We ran DFT-r2SCAN on Bi6VO12 (space group #148) and found that its volume is 14.7 A^3/atom. When La2MgPd2 (space group #127) is calculated with DFT-r2SCAN, the volume is 25.1 A^3/atom. When Fe3Al2Ge (space group #12) is calculated with r2SCAN+rVV10, the volume is 12.4 A^3/atom. When Pd5InAs (space group P4/mmm) is calculated with DFT-r2SCAN, the volume is 16.2 A^3/atom. When LaZn2AlSi (space group #44) is calculated with DFT-r2SCAN, the volume is 19.1 A^3/atom. When C6H18Cl2MnN18O4 (space group P3) is calculated with r2SCAN+rVV10, the volume is 9.3 A^3/atom. Experiment gives it a volume of 9.85 Å³/atom (296 K, diffraction). We ran r2SCAN+rVV10 on CeBi3Se6 (space group #11) and found that its volume is 29.0 A^3/atom. When Ba2TaO4 (space group #139) (under an applied pressure of 2 GPa) is calculated with r2SCAN+rVV10, the volume is 15.6 A^3/atom. When TlV5S8 (space group #8) is calculated with DFT-r2SCAN, the volume is 18.3 A^3/atom. Experimentally, TlV5S8 (C2) has a volume of 17.02 Å³/atom (diffraction). We ran PET-MAD-S 1.6 (machine-learned potential) on Mg3AgAl3Ge2 (space group #189) and found that its volume is 18.1 A^3/atom. When Sr2MgIn2 (space group C2/m) is calculated with DFT-r2SCAN, the volume is 33.0 A^3/atom. We ran DFT-r2SCAN on Mg3AuAl3Si2 (space group #189) and found that its volume is 17.5 A^3/atom. When Sn3Si5 (space group #160) (under an applied pressure of 2 GPa) is calculated with r2SCAN+rVV10+SOC, the volume is 24.5 A^3/atom. We ran r2SCAN+rVV10 on NaSc3Se4 (space group #194) and found that its volume is 21.5 A^3/atom. When EuCuSF (space group #129) ([001] axis strained uniaxially by +1%) is calculated with PET-OMat-S (machine-learned potential), the volume is 16.7 A^3/atom. Measurements on unstrained EuCuSF (P4/nmm) find a volume of 16.85 Å³/atom (diffraction). We ran DFT-HSE06 on NbO2 (space group #141) and found that its volume is 11.6 A^3/atom. Experiment gives NbO2 (I41/a) a volume of 11.71 Å³/atom (diffraction). We ran DFT-r2SCAN on NiCu3 (space group #62) and found that its volume is 11.1 A^3/atom. We ran DFT-r2SCAN on Ta4W (space group R-3m) (-1.5% uniaxial strain along [11-20]) and found that its volume is 17.5 A^3/atom. When Ti3NP (space group #140) is calculated with DFT-r2SCAN, the volume is 13.1 A^3/atom. We ran DFT-r2SCAN on K3Na(TeO3)2 (space group P-3) and found that its volume is 18.9 A^3/atom. We ran DFT-r2SCAN on CuGa5 (space group #11) and found that its volume is 17.4 A^3/atom. When La2Co2PbGe3Si2 (space group #46) is calculated with MACE-MPA-0 (machine-learned potential), the volume is 19.6 A^3/atom. We ran r2SCAN+rVV10 on Y2Sb (space group #139) and found that its volume is 27.9 A^3/atom. We ran DFT-r2SCAN on Ca3SiO4Br2 (space group #2) and found that its volume is 17.9 A^3/atom. We ran DFT-r2SCAN on CaCrRuP2 (space group #119) and found that its volume is 16.0 A^3/atom. When ScNiCoGe (space group #216) (under an applied pressure of 15 GPa) is calculated with MS-B86bl, the volume is 12.2 A^3/atom. We ran GFN1-xTB (tight binding) on GeSi7 (space group I-42m) and found that its volume is 22.3 A^3/atom. We ran DFT-PBEsol on YNaOS (space group R-3m) and found that its volume is 17.7 A^3/atom. When C3Sb4 (space group P6/m) is calculated with r2SCAN+rVV10, the volume is 22.1 A^3/atom. We ran DFT-HSE06 on antiperovskite Ca3AuN and found that its volume is 22.6 A^3/atom. Experimentally, it has a volume of 22.42 Å³/atom (diffraction). We ran DFT (LDA) on scheelite-type BaWO4 (space group #88) and found that its volume is 15.8 A^3/atom. When CaMgGe3 (space group #31) is calculated with DFT-r2SCAN, the volume is 24.5 A^3/atom.